* trigonal AlAu6La2 (P-3m1): PBEsol V/N 21 Å³/atom
* monoclinic Zn2Au4Ba3 (C2/m): r2SCAN V/N 28 Å³/atom
* monoclinic IrRh2Ca8 (Cm): r2SCAN V/N 29 Å³/atom
* tetragonal Pt3ScLa2Ge4 (P-4m2): r2SCAN V/N 20 Å³/atom
* AgCa2GaTe4 (I-42m): PBEsol V/N 36 Å³/atom
* hexagonal TiO2 (P63/mmc): r2SCAN V/N 24 Å³/atom [observed: TiO2 (P42/mnm): volume = 10.40 Å³/atom (diffraction)]
* orthorhombic WTi5Ge2Si2 (Cmmm): PBEsol V/N 15 Å³/atom
* orthorhombic BiSn3Nb12 (Pmmm): r2SCAN V/N 19 Å³/atom
* Rb2LiIrBr6 (P-3m1): PET-OMAD-S (machine-learned potential) V/N 30 Å³/atom
* hexagonal Al3MgY5 (P63/mcm): r2SCAN V/N 26 Å³/atom
* hexagonal GaTe (P63/mmc), at a pressure of 8 GPa: LDA V/N 25 Å³/atom [observed: GaTe (C2/m) at ambient pressure: volume = 29.94 Å³/atom (diffraction)]
* tetragonal Ga2ZrSi (I4/mmm): r2SCAN V/N 17 Å³/atom
* tetragonal RbF (I41/amd): r2SCAN+rVV10 V/N 21 Å³/atom [observed: RbF (Fm-3m): volume = 22.43 Å³/atom (diffraction)]
* tetragonal Ag2Y (I4/mmm): SCAN V/N 21 Å³/atom
* hexagonal ZnTe (P63mc): PET-OMat-S+D3(BJ) (machine-learned potential) V/N 28 Å³/atom [observed: ZnTe (F-43m): volume = 28.22 Å³/atom (diffraction)]
* rhombohedral Al5P2As2Bi (R3m), ε_biax = -1% in the (0001) plane: HSEsol V/N 23 Å³/atom